Benchmark for hexagonal La2O3 (P-3m1)

Thermal expansion at 300 K
- calculated, r2SCAN, fully quasi-harmonic: 14.4 10⁻⁶/K
- calculated, DFT (r2SCAN): 13.2 10⁻⁶/K
- calculated, r2SCAN, quasi-harmonic to first order: 13.2 10⁻⁶/K
- calculated, DFT (PBEsol): 12.6 10⁻⁶/K
- expt.: 11.9 10⁻⁶/K (298 to 1053 K)
- expt.: 12.01 10⁻⁶/K (300 to 1273 K)
- expt.: 12 10⁻⁶/K (298 to 1273 K)

Bulk modulus
- calculated, DFT (PBEsol): 123.8 GPa
- calculated, DFT-LDA: 132 GPa
- calculated, LAK, Reuss's bound, as under hydrostatic pressure: 113 GPa
- calculated, AM05, Reuss's bound, as under hydrostatic pressure: 113 GPa
- calculated, DFT (r2SCAN): 122 GPa
- calculated, DFT (PBE): 114.3 GPa
- calculated, PBE0: 123 GPa
- calculated, PBEsol, Reuss's bound, as under hydrostatic pressure: 117 GPa
- calculated, BEEF-vdW, Reuss's bound, as under hydrostatic pressure: 105 GPa
- calculated, optB86b-vdW: 121 GPa
- calculated, PET-MAD, Reuss's bound at 300 K, on a structure that the potential relaxed and DFT didn't: 103 GPa
- calculated, hybrid DFT (HSE06): 122.9 GPa
- calculated, RPBE, Reuss's bound, as under hydrostatic pressure: 101 GPa
- calculated, r2SCAN+rVV10, Reuss's bound, as under hydrostatic pressure: 119 GPa
- expt.: 102 GPa (powder, high-pressure X-ray diffraction)
- expt.: 113 GPa (A-type hexagonal)

Heat capacity at 300 K
- calculated, DFT (r2SCAN): 110.5 J/(K mol La2O3)
- calculated, r2SCAN, quasi-harmonic to first order, at constant pressure: 111 J/(K mol La2O3)
- calculated, DFT (PBEsol): 110.1 J/(K mol La2O3)
- expt.: 108.8 J/(mol K) (heat capacity, 298.15 K, evaluated compilation)
- expt.: 108.78 J/(mol K) (heat capacity, 298 K)
- expt.: 108 J/(mol K) (heat capacity, 298.15 K)
- expt.: 109 J/(mol K) (heat capacity, 300 K)